First-principles data

orthorhombic MoSeTe [Pnma, no. 62], two-dimensional structure, N = 3 layers / HSE06 / surface ionization potential (IP): 5.24 eV
rhombohedral MoO₂F₂ [R3m, no. 160] / r2SCAN / formation energy from the elements: -2.40 eV per atom [expt.: MoO2F2 (phase not stated): formation enthalpy = -1200 kJ/mol (298 K)]
trigonal VSBr [P-3m1, no. 164] / r2SCAN+rVV10 (remark: the magnetic order is undecided) / net magnetic moment μ: 0.67 μ_B/atom
orthorhombic Ca₃P₂ [Pnma, no. 62], start: r²SCAN / G₀W₀@r2SCAN / minimum direct G0W0 band gap (r2SCAN starting point): 2.33 eV / direct QP gap minus fundamental QP gap (G_0W_0 from r2SCAN): 0.23 eV
tetragonal Na₄MnOF₄ [P4/nmm, no. 129] / r2SCAN+U / formation energy from the elements: -2.74 eV per atom
tetragonal TaNb₄Se₄ [I4/m, no. 87] / r2SCAN+rVV10 / net magnetic moment μ: 0.00 μ_B/atom
orthorhombic K₃Au₂ [Pnma, no. 62] / PBE / formation energy from the elements: -0.24 eV per atom
wurtzite ZnO [P6₃mc, no. 186], biaxially strained by +1.2% in the (0001) plane / PBEsol / frequency of the lowest Γ-point optical mode (negative values denote imaginary frequencies): 94.24 cm^-1 / κl,avg (300 K): 46.93 W/(m·K) / lattice contribution to the thermal conductivity normal to the c axis at 300 K: 45.89 W/(m·K) / c-axis κ_lat at 300 K: 49.00 W/(m·K) / lattice thermal conductivity (κxx + κyy + κzz)/3 at 300 K with one isotope per element: 51.61 W/(m·K) [expt.: unstrained ZnO (P63mc): thermal conductivity = 54 W/(m K) (300 K, handbook value), thermal conductivity = 42 W/(m K) (in the basal plane, 295 K, time-domain thermoreflectance), thermal conductivity = 54 W/(m K) (single crystal, along c, 300 K)]
triclinic CsNb₃Te₆ [P-1, no. 2], wavelength: 555, thickness: 200 / r2SCAN / optical reflectivity at a wavelength of 555 nm: 34 % / plasmonic FOM (−Re ε/Im ε) at 555 nm: 0.00 / lightness index L*: 65 / a* (CIE 1976 L*a*b*): 3 / yellowness (b*): 5 / metric chroma (C*): 6
NaCdF3 [R3c] / r2SCAN / formation energy from the elements: -2.66 eV per atom
alpha-Ta₂C [P-3m1, no. 164] / r2SCAN / electrical resistivity due to phonon scattering at 300 K in the direction of highest conductivity, calculated with r²SCAN: 12.09 uOhm cm / resistivity anisotropy ρ_max/ρ_min (r2SCAN): 1.26 / electrical resistivity due to phonon scattering at 77 K, calculated with Ziman's formula and the r2SCAN functional: 1.85 uOhm cm / temperature coefficient of the phonon-limited resistivity at 300 K in r2SCAN: 0.41 % per K / electron momentum relaxation time at 300 K (Drude model): 23.6 fs / Drude plasma frequency calculated with r2SCAN: 3.85 eV
rhombohedral CaNi₃ [R-3m, no. 166], u: 6.0, double counting: fixed, kelvin: 600 / PBEsol+DMFT at 600 K with U = 6 eV and a fixed double counting / proportion of states on the magnetic ions at the poorer edge of the DMFT band gap, defined as 0 if the gap is absent or set by a broad band: 0.0 %
W2S3Se [P-6m2], P-6m2 order with 20% unlike pairs / MACE-MPA-0+D3(BJ) (machine-learned potential) / atomic volume: 18.5 Å³/atom
monoclinic Li₂TiO₃ [C2/m, no. 12] / r2SCAN / net magnetic moment μ: 0.00 μ_B/atom
NiAuF6 [R-3] / r2SCAN+U / maximum on-site magnetic moment: 1.66 μ_B / μ_0M_s: 0.12 T / magnetic energy difference ΔE = E_other − EFM (lowest-energy other order): 4 meV per magnetic atom
monoclinic Ir₃Rh [C2/m, no. 12], (010)-oriented surface, film 5.4 angstroms in thickness / LDA / electronic density of states near the Fermi level (within about 0.2 eV): 1.849 states/eV per atom